Simulation summary

We ran r2SCAN on the (111) surface of Th6Mn23-type Zr6Fe23 [Fm-3m] (ending in 3 Fe over 3 Zr) and found that its vacuum work function is 3.85 eV. We ran r2SCAN shifted to the HSE06 gap with spin–orbit coupling on monoclinic Bi₂MgHfO₆ [P2₁/c, no. 14] and found that its direct absorption onset at α = 1 μm⁻¹ is 3.54 eV, its calculated absorption onset energy minus bandgap is 0.08 eV, its direct absorption onset at α = 10 μm⁻¹ is 3.78 eV, its optical absorption coefficient for vertical transitions at a wavelength of 589 nm is 0.00 per μm and its photovoltaic efficiency limit of a 0.5 μm film from direct optical transitions is 1.1 %. We ran r2SCAN on mückeite (BiCuNiS₃) (calculated at 600 K) and found that its a-axis lattice thermal conductivity is 1.1 W/m-K, its LTC along the b-axis is 1.5 W/m-K and its LTC along the c-axis is 0.97 W/m-K. When AgHS [Pmc21] is calculated with PBEsol, the hole effective mass (harmonic mean over directions) is 0.589 m_e. Experimentally, Cu2V2O7 (C2/c) has a volume of 13.30 Å³/atom (diffraction). When ziesite (Cu₂V₂O₇) is calculated with r2SCAN+U, the atomic volume is 13.3 Å³ per atom. When a-As₀.₁₅Te₀.₃₃Se₀.₂₆S₀.₂₆ is calculated with r2SCAN+rVV10 (remark: a learned potential made the glass; this method failed its lab check; its conductivities tend to be low), the κ_AF at 300 K is 0.138 W/m-K and the heat diffusivity at 300 K is 0.108 mm²/s. When Tb(0001) (P6₃/mmc) on top of AlN(0001)A (P6₃mc) is calculated with r2SCAN+rVV10, the smallest cross-interface atomic separation is 2.27 Å and the interface dipole is 0.283 eV. We ran r2SCAN on cubic CrFe₁₂Ge₃ [Pm3̄m, no. 221] and found that its CIELAB lightness L* is 84, its a* coordinate in CIELAB color space is -1, its CIE b* is 10 and its C* value in CIELAB color space is 10. We ran PBE0 on a C dopant on a N site in zinc blende BN and found that its (+/0) level relative to the valence band maximum is 0.67 eV and its (0/−) level relative to the valence band maximum is 1.36 eV. When Fe on Li's site in LiSi2N3 [Cmc21] is calculated with r2SCAN with HSE06 band edges, the (−/2−) level relative to the valence band maximum is 5.72 eV, the (−/2−) level's depth below the conduction band minimum is 0.78 eV, the (2−/3−) level relative to the valence band maximum is 5.81 eV and the (2−/3−) level's depth below the conduction band minimum is 0.69 eV. When unstrained PdTe (P63/mmc) is measured, the electron–phonon coupling constant is 0.7 (polycrystal, by McMillan's formula, McMillan formula from Tc and a Debye temperature of 200 K). We ran r2SCAN on kotulskite (PdTe) [P6₃/mmc, no. 194] (+2.4% biaxial (101̄0) strain at constant perpendicular cell length) and found that its frequency of the lowest Γ-point optical mode (negative values denote imaginary frequencies) is 58.60 1/cm, its λ is 0.895 and its mean free path l_e of conduction electrons at 300 K is 3.714 nm. We ran r2SCAN on trigonal RbLiCrO₄ [P31c, no. 159] and found that its highest lattice vibrational frequency is 993 1/cm, its highest long-wavelength LO phonon frequency ω_LO is 993 1/cm, its mean vibrational frequency is 376 1/cm, its Debye temperature from the mean lattice vibrational frequency is 721 K, its width of the largest phonon bandgap is 420 1/cm and its E_ZPE is 69.9 meV/atom. We ran r2SCAN on orthorhombic YCoGe₂ [Cmcm, no. 63] and found that its ΔH_f is -0.61 eV per atom. When BaMg4Cu [Pmma] is calculated with r2SCAN, the Ba-5d N(E_F) per eV per Ba atom is 1.34 and the Cu-3d N(E_F) per eV per Cu atom is 0.055. When a Mn dopant on a B site in tetragonal Mg₃BN₃ [P4/mmm, no. 123] (substitution level 1/8) is calculated with TASK, the net spin magnetic moment per cell is 2.007 μB and the largest single-site spin moment (m_max) is 3.222 μB. When triclinic Fe₃Cr₂Sb(PO₄)₆ [P1, no. 1] is calculated with r2SCAN+U, the modulus of the Fe atomic spin moment with SO coupling is 4.00 μB, the modulus of the Cr atomic spin moment with SO coupling is 3.21 μB and the spin contribution to the total magnetic moment with SOC is 5.00 μB per formula unit.